DFT results

[PBEsol] zinc-blende ZnS (F-43m) (remark: doubtful): mean κ_lat (T = 300 K) = 40.53 W/m·K, orientation-averaged phonon thermal conductivity at 300 K for isotopically pure material = 47.28 W/m·K; vs experiment: thermal conductivity 27 W/(m K) (cubic, single crystal, undoped)
[PBEsol] tetragonal GaBAs2 (No. 115) (remark: doubtful): mean κ_lat (T = 300 K) = 50.47 W/m·K, κph(300 K) perpendicular to the c axis = 55.76 W/m·K, lattice thermal conductivity κL along c at 300 K = 39.88 W/m·K, orientation-averaged phonon thermal conductivity at 300 K for isotopically pure material = 53.01 W/m·K
[PBEsol] diamond (C), external pressure of 8 GPa: mean κ_lat (T = 300 K) = 2536 W/m·K, orientation-averaged phonon thermal conductivity at 300 K for isotopically pure material = 3464 W/m·K; vs experiment: C (Fd-3m) at ambient pressure: thermal conductivity 2400 W/(m K) (single crystal, 295 K)
[PET-OMAD-S (machine-learned potential)] cubic MgS2 (No. 205): mean κ_lat (T = 300 K) = 9.505 W/m·K, orientation-averaged phonon thermal conductivity at 300 K for isotopically pure material = 9.688 W/m·K
[PET-OMAD-S+D3(BJ) (machine-learned potential)] hexagonal La2O2S: mean κ_lat (T = 300 K) = 8.479 W/m·K, κph(300 K) perpendicular to the c axis = 10.15 W/m·K, lattice thermal conductivity κL along c at 300 K = 5.130 W/m·K, orientation-averaged phonon thermal conductivity at 300 K for isotopically pure material = 8.498 W/m·K; vs experiment: thermal conductivity 0.05 W/(cm K) (hexagonal, single crystal)
[PET-MAD-S 1.6 (machine-learned potential)] Zn2SeTe (P-4m2), +1% uniaxial strain along [001]: mean κ_lat (T = 300 K) = 15.23 W/m·K, κph(300 K) perpendicular to the c axis = 15.22 W/m·K, lattice thermal conductivity κL along c at 300 K = 15.23 W/m·K, orientation-averaged phonon thermal conductivity at 300 K for isotopically pure material = 15.93 W/m·K
[PET-MAD-S 1.6 (machine-learned potential)] rhombohedral LaOF (No. 166): mean κ_lat (T = 300 K) = 7.005 W/m·K, κph(300 K) perpendicular to the c axis = 7.974 W/m·K, lattice thermal conductivity κL along c at 300 K = 5.069 W/m·K, orientation-averaged phonon thermal conductivity at 300 K for isotopically pure material = 7.006 W/m·K
[PET-OMat-S (machine-learned potential)] trigonal GeSi3 (No. 156), +0.8% isotropic strain within the (0001) plane: mean κ_lat (T = 300 K) = 61.95 W/m·K, κph(300 K) perpendicular to the c axis = 68.79 W/m·K, lattice thermal conductivity κL along c at 300 K = 48.27 W/m·K, orientation-averaged phonon thermal conductivity at 300 K for isotopically pure material = 69.33 W/m·K; vs experiment: Si0.75Ge0.25 (alloy, amorphous): thermal conductivity 0.76 W/(m K) (298 K, cross-plane, sputtered film)
[PET-MAD-S 1.6+D3(BJ) (machine-learned potential)] 2H-CuInO2 (P63/mmc), at 2 GPa: mean κ_lat (T = 300 K) = 15.64 W/m·K, κph(300 K) perpendicular to the c axis = 14.64 W/m·K, lattice thermal conductivity κL along c at 300 K = 17.66 W/m·K, orientation-averaged phonon thermal conductivity at 300 K for isotopically pure material = 15.88 W/m·K
[PBEsol] zinc-blende GaP (No. 216): mean κ_lat (T = 300 K) = 100.7 W/m·K, orientation-averaged phonon thermal conductivity at 300 K for isotopically pure material = 112.7 W/m·K; vs experiment: thermal conductivity 0.77 W/(cm K) (300 K, n-type)
[PET-OMAD-S+D3(BJ) (machine-learned potential)] trigonal MgCdS2 (No. 156), ε_[0001] = +1.5%, uniaxial: mean κ_lat (T = 300 K) = 9.908 W/m·K, κph(300 K) perpendicular to the c axis = 10.63 W/m·K, lattice thermal conductivity κL along c at 300 K = 8.453 W/m·K, orientation-averaged phonon thermal conductivity at 300 K for isotopically pure material = 10.20 W/m·K
[PET-OMat-S (machine-learned potential)] antifluorite Li2Se (No. 225), +2% isotropic strain within the (111) plane: mean κ_lat (T = 300 K) = 6.396 W/m·K, κph(300 K) perpendicular to the c axis = 6.247 W/m·K, lattice thermal conductivity κL along c at 300 K = 6.694 W/m·K, orientation-averaged phonon thermal conductivity at 300 K for isotopically pure material = 6.711 W/m·K
[PET-OMat-S (machine-learned potential)] tetragonal MgZn2O3 (No. 119): mean κ_lat (T = 300 K) = 31.06 W/m·K, κph(300 K) perpendicular to the c axis = 34.14 W/m·K, orientation-averaged phonon thermal conductivity at 300 K for isotopically pure material = 33.29 W/m·K
[PBEsol] zinc-blende BP (No. 216), external pressure of 4 GPa: mean κ_lat (T = 300 K) = 575.8 W/m·K, orientation-averaged phonon thermal conductivity at 300 K for isotopically pure material = 652.4 W/m·K; vs experiment: BP (cubic, F-43m) at ambient pressure: thermal conductivity 500 W/(m K) (298 K)
[PET-OMAD-S (machine-learned potential)] Sr2HgN2 (I4/mmm): mean κ_lat (T = 300 K) = 5.472 W/m·K, κph(300 K) perpendicular to the c axis = 4.819 W/m·K, lattice thermal conductivity κL along c at 300 K = 6.779 W/m·K, orientation-averaged phonon thermal conductivity at 300 K for isotopically pure material = 5.510 W/m·K
[PBEsol] delafossite ScCuO2 (No. 166) (remark: doubtful): mean κ_lat (T = 300 K) = 15.77 W/m·K, lattice thermal conductivity κL along c at 300 K = 16.54 W/m·K, orientation-averaged phonon thermal conductivity at 300 K for isotopically pure material = 15.96 W/m·K
[PBEsol] zinc-blende BN: mean κ_lat (T = 300 K) = 889.9 W/m·K, orientation-averaged phonon thermal conductivity at 300 K for isotopically pure material = 1877 W/m·K; vs experiment: thermal conductivity 740 W/(m K) (cubic, 296 K)
[PET-OMat-S (machine-learned potential)] β-cristobalite SiO2 (I-42d), at 4 GPa: mean κ_lat (T = 300 K) = 27.05 W/m·K, κph(300 K) perpendicular to the c axis = 28.58 W/m·K, lattice thermal conductivity κL along c at 300 K = 23.97 W/m·K, orientation-averaged phonon thermal conductivity at 300 K for isotopically pure material = 27.14 W/m·K; vs experiment: SiO2 (amorphous, vitreous silica) at ambient pressure: thermal conductivity 1.4 W/(m K) (298 K); SiO2 (quartz, P3121) at ambient pressure: thermal conductivity 12 W/(m K) (along c, 323 K); SiO2 (α-quartz, P3121) at ambient pressure: thermal conductivity 6.5 W/(m K) (single crystal, in the basal plane)
[PET-OMAD-S (machine-learned potential)] rutile SnO2, -4.5% isotropic strain within the (001) plane: mean κ_lat (T = 300 K) = 21.31 W/m·K, κph(300 K) perpendicular to the c axis = 20.17 W/m·K, lattice thermal conductivity κL along c at 300 K = 23.57 W/m·K, orientation-averaged phonon thermal conductivity at 300 K for isotopically pure material = 21.87 W/m·K; vs experiment: unstrained SnO2 (P42/mnm): thermal conductivity 30.3 W/(m K) (ceramic, 311 K, 98% SnO2, bulk density 6.62 g/cm3); unstrained SnO2 (rutile, P42/mnm): thermal conductivity 55 W/(m K) (in the basal plane); unstrained SnO2 (tetragonal, P42/mnm): thermal conductivity 51.4 W/(m K) (single crystal, along c, 298 K, laser flash)
[PET-OMat-S (machine-learned potential)] rhombohedral LiScS2 (No. 166): mean κ_lat (T = 300 K) = 4.116 W/m·K, κph(300 K) perpendicular to the c axis = 5.228 W/m·K, lattice thermal conductivity κL along c at 300 K = 1.892 W/m·K, orientation-averaged phonon thermal conductivity at 300 K for isotopically pure material = 4.130 W/m·K
[PET-OMat-S (machine-learned potential)] antifluorite Na2Se: mean κ_lat (T = 300 K) = 3.431 W/m·K, orientation-averaged phonon thermal conductivity at 300 K for isotopically pure material = 3.464 W/m·K
[PET-OMat-S (machine-learned potential)] rhombohedral KLaS2 (No. 166), external pressure of 1.5 GPa: mean κ_lat (T = 300 K) = 4.026 W/m·K, κph(300 K) perpendicular to the c axis = 4.850 W/m·K, lattice thermal conductivity κL along c at 300 K = 2.379 W/m·K, orientation-averaged phonon thermal conductivity at 300 K for isotopically pure material = 4.049 W/m·K
[PET-OMat-S (machine-learned potential)] Li2O (Fm-3m): mean κ_lat (T = 300 K) = 19.99 W/m·K, orientation-averaged phonon thermal conductivity at 300 K for isotopically pure material = 20.68 W/m·K
[PET-OMAD-S+D3(BJ) (machine-learned potential)] trigonal In2AlN3 (No. 164): mean κ_lat (T = 300 K) = 9.613 W/m·K, κph(300 K) perpendicular to the c axis = 9.526 W/m·K, lattice thermal conductivity κL along c at 300 K = 9.787 W/m·K, orientation-averaged phonon thermal conductivity at 300 K for isotopically pure material = 9.621 W/m·K
[PBEsol] tetragonal Al2AsP (No. 115): mean κ_lat (T = 300 K) = 50.25 W/m·K, κph(300 K) perpendicular to the c axis = 53.51 W/m·K, orientation-averaged phonon thermal conductivity at 300 K for isotopically pure material = 50.25 W/m·K
[PET-OMat-S (machine-learned potential)] half-Heusler ScNiSb, external pressure of 7.5 GPa: mean κ_lat (T = 300 K) = 18.59 W/m·K, orientation-averaged phonon thermal conductivity at 300 K for isotopically pure material = 19.33 W/m·K; vs experiment: ScNiSb (F-43m) at ambient pressure: thermal conductivity 8.1 W/(m K) (295 K, measured total)
[PBEsol] cubic MgZn3S4 (No. 215): mean κ_lat (T = 300 K) = 20.50 W/m·K, orientation-averaged phonon thermal conductivity at 300 K for isotopically pure material = 21.61 W/m·K
[PET-MAD-S 1.6+D3(BJ) (machine-learned potential)] Föppl-structure LiO, external pressure of 4.5 GPa: mean κ_lat (T = 300 K) = 12.92 W/m·K, κph(300 K) perpendicular to the c axis = 14.55 W/m·K, lattice thermal conductivity κL along c at 300 K = 9.650 W/m·K, orientation-averaged phonon thermal conductivity at 300 K for isotopically pure material = 13.15 W/m·K
[PET-OMAD-S+D3(BJ) (machine-learned potential)] cubic CdTe: mean κ_lat (T = 300 K) = 6.001 W/m·K, orientation-averaged phonon thermal conductivity at 300 K for isotopically pure material = 6.150 W/m·K; vs experiment: thermal conductivity 6.3 W/(m K) (cubic, 300 K)
[PET-MAD-S 1.6 (machine-learned potential)] 3C-SiC (F-43m), -2.4% uniaxial strain along [110]: mean κ_lat (T = 300 K) = 508.9 W/m·K, orientation-averaged phonon thermal conductivity at 300 K for isotopically pure material = 584.9 W/m·K; vs experiment: unstrained SiC (3C, F-43m): thermal conductivity 5 W/(cm K), or 500 W/(m K) (298 K)
[PBEsol] rock-salt BaS (Fm-3m): mean κ_lat (T = 300 K) = 7.348 W/m·K, orientation-averaged phonon thermal conductivity at 300 K for isotopically pure material = 7.386 W/m·K
[PET-OMat-S (machine-learned potential)] cubic BAs (No. 216): mean κ_lat (T = 300 K) = 1064 W/m·K, orientation-averaged phonon thermal conductivity at 300 K for isotopically pure material = 1207 W/m·K; vs experiment: thermal conductivity 1200 W/(m K) (zincblende, single crystal, two-step CVT growth)